First-principles data

ordered Mg$_{0.5}$Zn$_{0.5}$Ga$_{7}$ [Cmmm] by r²SCAN → mean atomic volume 17.6 Å³/atom
Zn$_{2}$TeO$_{3}$Br$_{2}$ [Pccn] by r2SCAN+rVV10 → mean atomic volume 20.0 Å³/atom; vs lab value: volume 20.48 Å³/atom (293 K, diffraction)